Experimental results

In the laboratory, IrTe2 (CdI2 type, P-3m1, 3 atoms per cell) shows a volume of the conventional unit cell of 72.14 Å³.
According to lab measurements, AcF3 (LaF3 type (tysonite), P63/mmc, 8 atoms per cell) has a volume of the conventional unit cell of 119.6 Å³.
In the laboratory, RuSe2 (C2 (pyrite type), Pa-3, Z = 4) shows a volume of the conventional unit cell of 207.5 Å³.
According to lab measurements, Au2Bi (C15 (MgCu2 type), Fd-3m, Z = 8) has a volume of the conventional unit cell of 500.9 Å³.
According to lab measurements, Sr3NiIrO6 (K4CdCl6 type, R-3c, hexagonal axes, 66 atoms per cell) has a volume of the conventional unit cell of 884.5 Å³.
According to lab measurements, VSe (NiAs type, P63/mmc, 4 atoms per cell) has a volume of the conventional unit cell of 66.34 Å³.
In the laboratory, Na2Al2B2O7 (P-31c, 26 atoms per cell, diffraction) shows a volume of the conventional unit cell of 306.3 Å³.
In the laboratory, TlTbSe2 (α-NaFeO2 type, R-3m, hexagonal axes, Z = 3) shows a volume of the conventional unit cell of 355 Å³.